First-principles data

crystal; space group; system; method; remark; result; measured
La4MgZn2Al; R-3m; -; r2SCAN; -; "La–Al nearest-neighbor distance 3.21 Å; La–Zn nearest-neighbor distance 3.23 Å; La–Mg nearest-neighbor distance 3.35 Å"; -
In2GaAlSe6; C2/c; -; PBEsol; -; heat of formation -0.55 eV atom⁻¹; -
ZrTi2NiPd3As4; Pm; -; r2SCAN; -; "average Bader volume of Zr 13.5 Å3; average Bader volume of Ti 10.7 Å3; average Bader volume of Ni 13.2 Å3; average Bader volume of Pd 18.0 Å3; average Bader volume of As 20.3 Å3"; -
RbSbO3; R-3, rhombohedral; -; AFQMC on cohesion (against r²SCAN); -; ΔE_coh (AFQMC − DFT) -0.01 eV atom⁻¹; -
Nd3FeO6; Cmc21; -; r²SCAN+U; 4f levels left out; "hull distance 9 meV atom⁻¹; density ρ 6.46 g/cc; net magnetisation without the 4f contribution 5 μB per formula unit"; -
HgP2; Pna21, orthorhombic; Se_P, site 4a at 0.01 0.73 0.15; r²SCAN with HSE06 band edges; -; "E_ZPL (hole capture, initial charge -1) 1.04 eV; lattice relaxation energy for hole capture by the -1 charge state 0.52 eV; avg. phonon energy (h⁺ capture at q = -1) 16 meV; lower limit on the Huang–Rhys factor for hole capture by a center of charge -1 32.9; classical hole capture barrier (q = -1) 0.13 eV; emission peak energy for radiative hole capture in charge state -1 0.52 eV"; -
CsLiPuCl6; P-31c; -; r²SCAN+rVV10; -; magnetic moment at the Pu site 3.85 μ_B; -
CrSO4·3H2O; Cc, monoclinic; -; r²SCAN+U; -; K_0 42 GPa; -
PuPdKSe3; Cmcm, orthorhombic; -; r²SCAN+rVV10; -; calculated E_g (with SOC) 0.00 eV; -
CoLa2; Pnma, orthorhombic; -; r2SCAN; -; resistivity–mean free path product along the worst axis 24.3 ×10⁻¹⁶ Ω m²; -
Zn2BaP2; I4/mmm, tetragonal; -; r²SCAN with spin–orbit coupling; The undoped crystal's own electrons and holes change the coefficient by 10 μV/K or more up to 10¹⁸ per cm³ at 300 K, up to 10¹⁹ at 600 K and up to 10²⁰ at 900 K, and the second set's often at heavier doping and lower temperature too. Those values, of which some even have their sign reversed, hang on the gap, and on giving electrons and holes the same relaxation time. r2SCAN usually makes a gap too narrow. HSE06 gives these bands a gap of 0.53 eV; "intrinsic Seebeck coefficient along the a axis at 300 K -249 uV/K; intrinsic Seebeck coefficient along the a axis at 600 K -166 uV/K; intrinsic Seebeck coefficient along the a axis at 900 K -116 uV/K; intrinsic S_cc(300 K) 325 uV/K; intrinsic S_cc(600 K) 218 uV/K; intrinsic S_cc(900 K) 169 uV/K"; -
TlHP2O6; P-1, triclinic; -; r2SCAN; -; "density of states effective mass of holes 5.0 mₑ; valence-band effective DOS at 300 K 2.8e+20 cm⁻³; VB1–VB2 splitting 0.01 eV"; -
Sn2BeMgP4; I-4, tetragonal; -; r2SCAN; with spin-orbit coupling; decomposition energy ΔE_d (compound minus competing phases) 31 meV atom⁻¹; -
AlPd2Y2; Immm, orthorhombic; -; r2SCAN; -; "interband contribution to ε_2 at 0.5 eV 62; interband contribution to ε_2 at 0.75 eV 38; interband contribution to ε_2 at 1 eV 38; interband contribution to ε_2 at 1.25 eV 28; interband contribution to ε_2 at 1.5 eV 21; interband contribution to ε_2 at 2 eV 11"; -
a-Al2O3-Y2O3-K2O (molar ratio 77:12:11); -; -; r²SCAN+rVV10; a learned potential made the glass; "harmonic heat capacity at 500 K 0.873 J g⁻¹ K⁻¹; harmonic heat capacity at 600 K 0.914 J g⁻¹ K⁻¹"; -
Mg6ScLa5; Cmmm, orthorhombic; -; r2SCAN; -; "ω_p 2.33 eV; v_F,rms 2.43 ×10⁵ m/s; λ × ρ_0 24.5 ×10⁻¹⁶ Ω m²; lowest plasma frequency ω_p 2.17 eV; largest intraband plasma frequency 2.50 eV; product of resistivity and electron mean free path along the most favourable axis 20.1 ×10⁻¹⁶ Ω m²"; -
Ge3SSe3Te2; P3m1, trigonal; -; rev-vdW-DF2; -; average DOS within approximately ±0.2 eV of the Fermi level 0.517 states/eV per atom; -
Sc2BaS3; P-3m1, trigonal; -; r2SCAN; -; "lightness in the CIE L*a*b* color space 52; color coordinate a* 36; b* (CIELAB color) 36; C* value in CIELAB color space 51"; -
Mo2ZrO8; Pmn21, orthorhombic; (120) face, O termination above O, O (out of MoO), a half layer of O, MoO, Mo (out of MoO), Zr and O, from the bulk band edges; r2SCAN; -; surface electron affinity 5.51 eV; -
L12 Pt3Cr; -; -; revPBE+D3; -; "local spin moment on Cr 2.67 μ_B; local spin moment on Pt 0.04 μ_B"; ordered moment 2.88 μB (for Cr, polarized neutron diffraction), ordered moment 0.27 μB (Cu3Au (L1_2) type, for Pt, 298 K, antiparallel to Cr moment, neutron diffraction)
L12 Pt3Ti; -; +1% uniaxial strain along [001], other dimensions held; r2SCAN; -; "ΔE vs. the undeformed cell 1.645 meV atom⁻¹; uniaxial stress σ (positive in tension) 3.554 GPa"; -
RhLiRb2F6; R-3m, rhombohedral; -; r2SCAN; -; electron mass m* in the basal (ab) plane 8.2 mₑ; -
chalcopyrite BeSiAs2; I-42d, tetragonal; -; GW (G0W0@r²SCAN); -; "calculated lowest direct bandgap 1.96 eV; quasiparticle residue at the top of the valence band 0.79; quasi-particle pole strength at the conduction band bottom 0.80; calculated E_g (with SOC) 1.82 eV; calculated min. direct gap (incl. SOC) 1.87 eV"; -
Ga3CuZr2; Cm, monoclinic; -; r2SCAN; -; "free-carrier plasma energy without interband screening 3.28 eV; minimum unscreened ħω_p over polarizations 2.62 eV; energy of the lowest-lying plasmon 16.10 eV; solar absorptance of an opaque sample 48 %; fraction of daylight transmitted by a 10-nm-thick film 24 %; hyperbolic window width 0.00 eV"; -
MgBiO3; Pnma, orthorhombic; -; r2SCAN; "has imaginary modes; without LO-TO splitting"; maximum zone-center phonon frequency (no LO-TO splitting) 526 1/cm; -
BeNa2Ge2O6; Fdd2, orthorhombic; -; r2SCAN; -; effective mass of electrons 0.46 mₑ; -
Ba2CoIr3As4; C222; -; HSE06; -; total magnetic moment per atom 0.11 μB per atom; -
MoTaSe4; Pm, monoclinic; 2D slab, 1 layer; rVV10; -; cleavage energy E_cl 0.50 J m-2; -
Cd4HgSe5; R3m, rhombohedral; Va_Se^0, site 3a at 0 0 0.65, Se-rich; r²SCAN+rVV10; -; "formation energy before geometry optimization 2.42 eV; change in total magnetic moment 0.0 μ_B"; -
Rb2MnF6; P63mc; -; r²SCAN+U; -; "B/G ratio 2.05; longitudinal wave speed c_L 3.30 km/s; shear-wave speed c_s 1.79 km/s; Debye sound velocity v_D 2.00 km/s; Debye characteristic temperature 236 K; minimum lattice thermal conductivity κ_min 0.60 W/m·K"; -
Sr2Ni3Ge5; Ibam; (021) surface, no spin; r2SCAN; -; γ_surf 0.94 J m-2; -
H8N2ClF; F-43m, cubic; -; HSE06; -; calculated band gap 7.09 eV; -